Calculated properties

CsKLi4Sb2 in Pmm2 by r2SCAN+rVV10 → electric field gradient (EFG) V_zz at cesium nuclei -4.67 ×10²¹ V/m², Cs quadrupolar asymmetry parameter η_Q 0.87, Cs quadrupolar coupling magnitude 0.388 MHz, highest nuclear quadrupole resonance frequency of cesium 0.076 MHz, electric field gradient (EFG) V_zz at potassium nuclei -0.92 ×10²¹ V/m², K quadrupolar asymmetry parameter η_Q 0.37
o-hafnium(IV) oxide in No. 29, -0.5% uniaxial strain along [100] by CAM-B3LYP → computed direct band gap 9.518 eV [measured: unstrained HfO2 (phase not stated): smallest direct gap = 5.9 eV]
Cs3RbK4Cl8 in R-3m by r2SCAN+rVV10 → energy above the ground-state hull 28 meV per atom, atomisation energy per atom 3.36 eV/atom, mass density 2.75 g/cc
Sr3P4 in No. 43 by r2SCAN → atomic volume 26 Å³/atom [measured: volume = 25.90 Å³/atom (diffraction)]
SrNiPuS3 in No. 63 by r2SCAN → atomic volume 22 Å³/atom
Li5AmO6 in No. 12 by r2SCAN → m_h* along b 2.8 m_0, hole eff. mass (6° from bc-plane normal) 4.8 m_0, hole effective mass at 6° from the c axis 10 m_0
HT-lithium cobalt dioxide, hole carriers by HSE06 + spin-orbit coupling → peak thermoelectric power factor per relaxation time at room temperature 30 ×10¹⁰ W/(m K² s), peak thermoelectric power factor per relaxation time at 600 K 49 ×10¹⁰ W/(m K² s), peak thermoelectric power factor per relaxation time at 900 K 59 ×10¹⁰ W/(m K² s)
Y2FeCo2 in No. 71 by r2SCAN → Co quadrupolar coupling magnitude 47.3 MHz, highest nuclear quadrupole resonance frequency of cobalt 10.1 MHz